| compound | space group | system | experiment | functional | remark | result |
|---|---|---|---|---|---|---|
| Bi4GeTe7 | P-3m1 | - | a = 4.348, c = 23.92 Å | RPBE | it relaxed far from the starting structure | lattice constant a 4.453 Å; lattice constant c 29.728 Å |
| ZrTiSi2 | Pmm2 | at 9 GPa | - | r²SCAN | - | lattice constant a 3.712 Å; lattice constant b 7.646 Å; lattice constant c 8.578 Å; density 5.326 g/cm³; mean distance to the nearest neighbour 2.646 Å; shortest distance from Ti to its first shell of neighbours 2.602 Å |
| Ta2OsIr2NiZn2 | C222 | P-4m2 order | - | PBEsol | - | lattice constant a 5.844 Å; lattice constant b 5.846 Å; lattice constant c 6.702 Å; density 16.33 g/cm³; mean distance to the nearest neighbour 2.640 Å |
| NbWS2Te2 | - | freestanding sheet | - | r²SCAN | - | lattice constant a 3.424 Å; lattice constant b 5.926 Å; height between the outermost atoms 3.937 Å |
| 1T-titanium disulfide | - | - | a = 3.412, c = 5.695 Å | r²SCAN+rVV10 | - | lattice constant a 3.410 Å; lattice constant c 5.742 Å |
| C7H6N4S | P-1 | under 1 GPa | - | r²SCAN+D3(BJ) | - | lattice constant a 3.693 Å; lattice constant b 8.454 Å; lattice constant c 11.54 Å; density 1.657 g/cm³; mean distance to the nearest neighbour 1.227 Å; shortest distance from C to its first shell of neighbours 1.087 Å |
| Sr2OTe | Cmcm | - | - | r²SCAN | - | lattice constant a 4.276 Å; lattice constant b 14.78 Å; lattice constant c 7.221 Å |
| Ba2PtAs2 | C2/m | Si substituting for As (3-fold site), 1/12 substitution | - | r²SCAN | - | lattice constant a 12.16 Å; lattice constant b 4.306 Å; lattice constant c 11.66 Å; mean distance from the doped site to its 3 nearest neighbours 2.350 Å; change in volume per atom -0.331 % |
| K2BaSnI6 | R3 | -0.8% uniaxial strain along [11-20] | - | HSE06 | - | lattice constant a 8.724 Å; lattice constant c 22.68 Å; density 3.671 g/cm³; mean distance to the nearest neighbour 3.289 Å; shortest distance from Ba to its first shell of neighbours 3.424 Å; longest distance from Ba to its first shell of neighbours 3.473 Å |
| Li2CaMgBr4Cl2 | P1 | +2% uniaxial strain along [010] | - | r²SCAN | - | lattice constant a 6.692 Å; lattice constant b 6.938 Å; lattice constant c 7.348 Å; density 3.117 g/cm³; mean distance to the nearest neighbour 2.565 Å; shortest distance from Ca to its first shell of neighbours 2.706 Å |
| ScRh6P4 | P-6 | Pt substituting for Rh (11-fold site), 1/18 substitution | - | r²SCAN | doubtful: the cells may differ in a second way, such as a distortion that only some of them made, so their differences needn't come from the stated change | lattice constant a 6.956 Å; lattice constant c 3.711 Å; mean distance from the doped site to its 11 nearest neighbours 2.715 Å; change in volume per atom 0.789 % |
| CaTa4O11 | P6322 | - | a = 6.23, c = 12.22 Å (calciotantite) | r²SCAN+rVV10 | - | lattice constant a 6.204 Å; lattice constant c 12.269 Å |
| Te4AsP3Se2 | Cm | - | - | r²SCAN+D3(BJ) | - | lattice constant a 19.79 Å; lattice constant b 3.845 Å; lattice constant c 6.732 Å; density 5.466 g/cm³; mean distance to the nearest neighbour 2.550 Å; β of the conventional cell 97.34 ° |
| Zn3STe2 | P3m1 | +0.5% uniaxial deformation along [1-100] | - | HSE06 | - | lattice constant a 4.190 Å; lattice constant c 20.53 Å; density 5.159 g/cm³; mean distance to the nearest neighbour 2.502 Å; shortest distance from S to its first shell of neighbours 2.347 Å; longest distance from S to its first shell of neighbours 2.503 Å |
| CaMgRh2Ge2 | C2/m | - | - | r²SCAN | - | lattice constant a 7.382 Å; lattice constant b 4.262 Å; lattice constant c 6.959 Å |
| Fr2AsCl5 | I4mm | - | - | r²SCAN | - | lattice constant a 7.859 Å; lattice constant c 9.566 Å; density 3.925 g/cm³; mean distance to the nearest neighbour 2.725 Å |
| BaAg2Bi2 | P21/m | - | - | PBEsol | - | lattice constant a 4.954 Å; lattice constant b 4.892 Å; lattice constant c 11.63 Å; density 9.082 g/cm³; mean distance to the nearest neighbour 2.957 Å; β of the conventional cell 90.83 ° |
| CdHg2ZnS4 | I-42m | - | - | HSE06 | - | lattice constant a 5.793 Å; lattice constant c 11.53 Å; density 6.069 g/cm³; mean distance to the nearest neighbour 2.435 Å |
| cubic rubidium hexaiodotellurate | - | - | - | r²SCAN+D4 | - | lattice constant a 11.667 Å |
| FePt2Ni | P4/mmm | (001)-plane biaxial strain: -0.5% | unstrained FePt2Ni (ferronickelplatinum, P4/mmm): a = 3.871, c = 3.635 Å, density = 15.39 g/cm³ (calculated from X-ray cell) | r²SCAN | - | lattice constant a 3.835 Å; lattice constant c 3.662 Å; density 15.56 g/cm³; mean distance to the nearest neighbour 2.651 Å; shortest distance from Fe to its first shell of neighbours 2.651 Å; longest distance from Fe to its first shell of neighbours 2.712 Å |
| HfZr2S3Se3 | Cm | - | - | r²SCAN+D3(BJ) | - | lattice constant a 19.28 Å; lattice constant b 3.715 Å; lattice constant c 6.017 Å; density 5.347 g/cm³; mean distance to the nearest neighbour 2.588 Å; β of the conventional cell 90.03 ° |
| V4WC4N | R-3m | - | - | r²SCAN | - | lattice constant a 2.957 Å; lattice constant c 36.38 Å; density 8.133 g/cm³; mean distance to the nearest neighbour 2.079 Å |
| ordered Ta0.75Nb0.25N | Imm2 | - | - | r²SCAN | - | lattice constant a 2.944 Å; lattice constant b 11.54 Å; lattice constant c 5.099 Å; density 13.26 g/cm³; mean distance to the nearest neighbour 2.225 Å; shortest distance from Nb to its first shell of neighbours 2.236 Å |
| Sr6S5Se | C2/m | (001)-plane biaxial strain: +1.5% | - | HSE06 | - | lattice constant a 7.553 Å; lattice constant b 13.08 Å; lattice constant c 7.378 Å; density 3.708 g/cm³; mean distance to the nearest neighbour 3.026 Å; shortest distance from Se to its first shell of neighbours 3.101 Å |